Simulation summary

| formula | symmetry | case | lab value | method | remark | result |
|---|---|---|---|---|---|---|
| Pd2CuSn | P4/mmm | - | - | DFT (r2SCAN) | - | heat of formation -0.35 eV per atom |
| Ga6NP5 | C222 | neutral O interstitial, 24-atom cell, from the pure elements | - | hybrid DFT (HSE06) | doubtful: it includes the strain energy of another functional's geometry | formation energy E_f -1.10 eV |
| monoclinic K2Li2P2O7 | C2/c, #15 | - | - | r²SCAN shifted to the HSE06 gap | - | refractive index in the long-wavelength limit 1.54; optical permittivity ε_opt 2.38; refractive index at 589 nm 1.55; static electronic birefringence 0.024; birefringence at 589 nm 0.024; Abbe number Vd 83 |
| tetragonal Ti2NbNi2 | P4/mbm, #127 | - | - | DFT (r2SCAN) | - | absorption cross section per unit volume of a small sphere in water from 400 to 700 nm 12 μm²/μm³; absorption cross section per unit volume of a small sphere in water from 700 to 1350 nm 3.8 μm²/μm³ |
| Ca2MgPd | P4/mmm | - | - | DFT (r2SCAN) | - | absorption cross section per unit volume of a small sphere in water from 400 to 700 nm 43 μm²/μm³; absorption cross section per unit volume of a small sphere in water from 700 to 1350 nm 3.6 μm²/μm³ |
| monoclinic Y2Bi2O7 | Cm, #8 | - | - | DFT (r2SCAN) | - | energy above the ground-state hull 79 meV atom⁻¹; E_coh 5.29 eV per atom; mass density 7.40 g/cm3; DFT+SOC formation energy -2.238 eV per atom |
| Bi4O7 | P-1 | +3% biaxial strain in the (100) plane, other dimensions held | unstrained Bi4O7 (P-1): band gap 1.89 eV (optical gap quoted from earlier work) | DD-r²SCANH | - | calculated minimum direct band gap 2.860 eV |
| orthorhombic Fe3V2O8 | Cmc21, #36 | - | - | r²SCAN+U | - | energy relative to the most stable decomposition products 41 meV atom⁻¹ |
| Co | P4132 | -4.5% biaxial strain in the (110) plane, other dimensions held | unstrained Co (phase not stated): ordered moment 1.71 μB (for Co, spin moment, 3d plus 4s, neutron diffraction) | DFT (r2SCAN) | - | near-Fermi-level density of states (DOS, window half-width ≈ 0.4 eV) 0.833 states/eV per atom; DOS spin polarization near EF -69.54 %; largest atomic spin magnetic moment 1.895 μB; E_strain 79.05 meV atom⁻¹; average in-plane normal stress (+ tensile, − compressive) -28.78 GPa |
| trigonal Ti2TaS2Se4 | P3m1, #156 | - | - | rev-vdW-DF2 | - | near-Fermi-level density of states (DOS, window half-width ≈ 0.2 eV) 0.423 states/eV per atom |
| amorphous Al25Hf12.5O62.5 | - | interstitial sodium (Na_i), averaged over sites | - | hybrid DFT (HSE06) | this method missed its lab check; a learned potential made the glass; only 3 of 6 sites gave a value | Et − EV, vertical transition 0 → +1 3.43 eV; E_CBM − ε_vert(0→+1) 2.36 eV |
| orthorhombic LaAuZn2Si | Imm2, #44 | - | - | PET-OMat-S (machine-learned potential) | without LO-TO splitting | highest-frequency Γ mode without LO–TO splitting 305 cm⁻¹ |